Experimental results

- Al (fcc, Fm-3m, 4 atoms per cell, 298 K, X-ray diffraction): unit cell volume (measured) 66.43 Å³
- La3Ga5SnO14 (P321, 23 atoms per cell, structure refinement): unit cell volume (measured) 303.4 Å³
- CaMn2Ge2 (I4/mmm, Z = 2, diffraction): unit cell volume (measured) 189.2 Å³
- H8C6O3 (P21/c, Z = 4, 100 K, diffraction): unit cell volume (measured) 589.9 Å³
- Cs2NaBiCl6 (cubic double perovskite, Fm-3m, 40 atoms per cell, single crystal, 300 K, X-ray diffraction): unit cell volume (measured) 1273 Å³
- Li2Se (anti-fluorite, Fm-3m, Z = 4, 298 K): unit cell volume (measured) 218.2 Å³
- CoSb3 (skutterudite, Im-3, Z = 8): unit cell volume (measured) 737.7 Å³
- ScFe2 (MgNi2 type (C36), P63/mmc, Z = 8): unit cell volume (measured) 349 Å³